Task: estimate the HSE06 result for CsBaTiF$_6$ (Imma).
Answer: computed VBM–CBM gap 3.18 eV

Task: estimate the HSE06 result for fcc NpH$_2$.
Answer: computed VBM–CBM gap 0.00 eV

Q: What does HSE06 give for Ti$_2$CoIrAs$_2$ (Pm)?
A: The computed min. direct gap is 1.63 eV, the computed fundamental gap including spin–orbit effects is 1.31 eV and the computed direct band gap with SOC is 1.54 eV.

Q: What does r²SCAN+U give for Tl$_4$MoF$_7$ (C2/m)?
A: The magnitude of the spin contribution to the molybdenum magnetic moment in the presence of SOC is 1.72 μB.

Task: estimate the PBEsol result for Au5Zn4Ge (P4/mmm) (at 8 GPa).
Answer: unit-cell edge length a 3.094 Å, c-axis length 15.67 Å, theoretical density 14.60 g/cc, average nearest-neighbor distance ⟨d$_{NN}$⟩ 2.677 Å, min. Au–1NN distance 2.657 Å and maximum first-shell bond length around gold 3.094 Å

Task: estimate the HSE06+SOC result for electrons in TlVO3 (Pbcm).
Answer: maximum S²σ/τ at 300 K 11 ×10¹⁰ W/(m K² s), maximum S²σ/τ at 600 K 18 ×10¹⁰ W/(m K² s) and maximum S²σ/τ at 900 K 21 ×10¹⁰ W/(m K² s)

Task: estimate the PET-OMat-S (machine-learned potential) result for Y$_2$CoRu$_3$P$_4$ (C222) ((001) biaxial strain, ε$_∥$ = +2%, ε$_⊥$ = 0).
Answer: strain energy per atom 12.29 meV per atom and mean in-plane normal stress in the tension-positive convention 5.912 GPa

Q: What does PBEsol+DMFT give for Mn3Ni (I4/mmm)?
A: The maximum PM-phase persistent d-shell moment is 1.065 μB and the max. instantaneous d moment is 2.315 μB.

Q: What does r2SCAN give for Nb$_2$Pd$_8$In (C2/m)?
A: The niobium 4d occupation number per atom is 4.0, the band center ε_4d − E$_F$ of occupied Nb states is -3.05 eV, the palladium 4d occupation number per atom is 9.2, the band center ε_4d − E$_F$ of occupied Pd states is -3.29 eV, the indium 5s occupation number per atom is 1.1 and the band center ε_5s − E$_F$ of occupied In states is -6.22 eV.

Task: estimate the r²SCAN+rVV10 result for GdBi3O4Br4 (P4mm).
Answer: average gadolinium spin moment with its induced spin polarisation included 7 μB

Task: estimate the r2SCAN result for MgNb$_2$O$_6$ (P2$_1$/c).
Answer: minimum Nb–O interatomic distance 1.87 Å and minimum Mg–O interatomic distance 1.99 Å

Task: estimate the r2SCAN result for La$_5$Ru$_2$Au (I4/mcm).
Answer: main component V$_{zz}$ of the EFG tensor at Ru -4.54 ×10²¹ V/m², Ru quadrupolar asymmetry parameter η$_Q$ 0.41, abs(C$_Q$) for Ru 50.5 MHz and max. NQR freq. (Ru) 14.7 MHz

Task: estimate the r²SCAN+rVV10 result for CaSnSe$_2$F (P4/nmm).
Answer: shear modulus 25.0 GPa, Young's modulus E 64.2 GPa, negative ratio of transverse to axial strain 0.28, theoretical density 5.02 g/cc, bulk modulus of elasticity 45.7 GPa and A$_U$ 1.6

Q: What does r²SCAN+rVV10 give for Ca$_2$SnO$_4$(111) [Pbam] on top of AgGaS$_2$(101) [I$\bar{4}$2d]?
A: The work of separation W$_{sep}$ is 1.22 J m⁻², the shortest nearest-neighbor distance across the interface is 1.86 Å and the dipole potential step across the interface is -1.91 eV.

Q: What does HSE06+BSE give for C$_{10}$HgMn$_2$O$_{10}$ (P$\bar{1}$)?
A: The lowest direct exciton binding energy is 1.134 eV, the E$_X$ (lowest bright state) is 3.025 eV and the refractive index at λ = 589 nm from the Bethe–Salpeter equation is 2.237.

Q: What does r²SCAN with HSE06 band edges give for Si on As's site in Ti2RhIrAs2 (Pm) (site 1b at 0.62 0.5 0.38, in the growth that favours it most)?
A: The energy of formation for net charge 0 with the electron chemical potential at the VBM is 0.76 eV and the energy of formation for net charge -1 with the electron chemical potential at the VBM is 0.78 eV.

Q: What does r2SCAN give for AlBNP (Pmc21)?
A: The formation energy per atom is -0.68 eV atom⁻¹.

Task: estimate the GW (G0W0 from r²SCAN) result for GaVO4 (Cmcm).
Answer: computed VBM–CBM gap 5.36 eV

Q: What does r²SCAN+rVV10 give for Fm-3m NiSi2(111) on Fd-3m C(111), fit 2?
A: The shortest nearest-neighbor distance across the interface is 1.92 Å.

Task: estimate the r²SCAN+rVV10 result for amorphous Si84Ca16 oxynitride with 18% N (remark: a learned potential made the glass).
Answer: Cahill–Pohl κ$_{min}$ at 300 K 1.1 W/mK, high-temperature amorphous limit of thermal conductivity (Cahill–Pohl) 1.3 W/mK, longitudinal sound speed c$_L$ 6.43 km/s and shear-wave velocity V$_S$ 3.70 km/s

Task: estimate the r²SCAN+U ΔSCF result for LiSrGaN$_2$ (C2/m) (site: Sr2).
Answer: Ce³⁺ Stokes shift 0.26 eV

Task: estimate the r²SCAN+rVV10 result for Hg2 S1 Se1 Sn1 Te1 (Cmcm) (remark: doubtful: it includes the strain energy of another functional's geometry).
Answer: formation energy per atom -0.22 eV atom⁻¹

Q: What does r2SCAN give for Fe$_4$Rh$_5$In (P4/mmm)?
A: The cell volume per atom is 14.1 Å^3/atom.

Task: estimate the r²SCAN+rVV10 result for Y$_2$MnTe$_4$ (Fd$\bar{3}$m).
Answer: magnitude of the spin contribution to the manganese magnetic moment in the presence of SOC 4.40 μB

Q: What does r²SCAN+SOC give for MgMnRu$_2$C (P4/mmm)?
A: The MAE density is 2.21 MJ/m³ and the magnetocrystalline anisotropy energy is 0.89 meV per magnetic atom.

Task: estimate the HSE06 result for wolframite-type InVO4 (P2/c) (+2% biaxial strain in the (100) plane).
Answer: computed VBM–CBM gap 2.89 eV

Task: estimate the r2SCAN result for Ca$_6$Au$_3$Ge$_5$ (Cm).
Answer: unscreened plasma frequency 2.49 eV, RMS Fermi velocity 4.00 ×10⁵ m/s, ρ$_0$ × λ 34.8 ×10⁻¹⁶ Ω m², smallest intraband plasma frequency 1.02 eV, maximum plasma frequency 3.81 eV and resistivity × MFP along the best axis 15.2 ×10⁻¹⁶ Ω m²

Q: What does r2SCAN give for Gd$_2$Zn$_{17}$ (R$\bar{3}$m)?
A: The Re(ε) at 633 nm is -0.01 and the absorptive part ε$_2$ of the complex permittivity for 633 nm light is 28.

Q: What does r²SCAN+rVV10 with HSE06 band edges give for Li replacing Hg in ordered Mg$_{0.75}$Hg$_{0.25}$Se (P$\bar{4}$3m) (remark: further charges may be stable)?
A: The E$_{ZPL}$ (electron capture, initial charge 0) is 1.70 eV, the Franck–Condon shift for electron capture at charge 0 is 0.66 eV, the avg. phonon energy (e⁻ capture at q = 0) is 26 meV, the Huang–Rhys factor S (lower bound, electron capture, q = 0) is 25.8, the classical barrier height E$_b$ for radiationless electron capture at defect charge 0 is 0.41 eV and the free-to-bound emission peak (radiative electron capture, initial q = 0) is 1.04 eV.

Q: What does r2SCAN give for HfCoZn (Cmcm)?
A: The Hf-5d N(E$_F$) per eV per Hf atom is 0.47, the Co-3d N(E$_F$) per eV per Co atom is 0.50 and the Zn-3d N(E$_F$) per eV per Zn atom is 0.013.

Task: estimate the r2SCAN result for Ni$_2$CuIn (I4/mmm) (remark: metallic, and in good metals electrons carry most of the heat).
Answer: Wiedemann–Franz electronic thermal conductivity at 300 K 160 W/mK, K/μ 2.75, speed of longitudinal sound waves 5.03 km/s, transverse acoustic velocity 2.49 km/s, average sound velocity 2.79 km/s, Debye temperature 354 K and lower limit of lattice thermal conductivity 1.0 W/mK

When InGaS3 (P61) is measured, the band gap is 2.73 eV (imaging spectroscopic ellipsometry).
Task: estimate the HSE06 result for InGaS$_3$ (C2/m).
Answer: computed VBM–CBM gap 2.26 eV